compound	volume of the unit cell (experimental) [Å³]
ZrNiSn (F-43m, 12 atoms per cell, high-resolution synchrotron powder diffraction)	228.4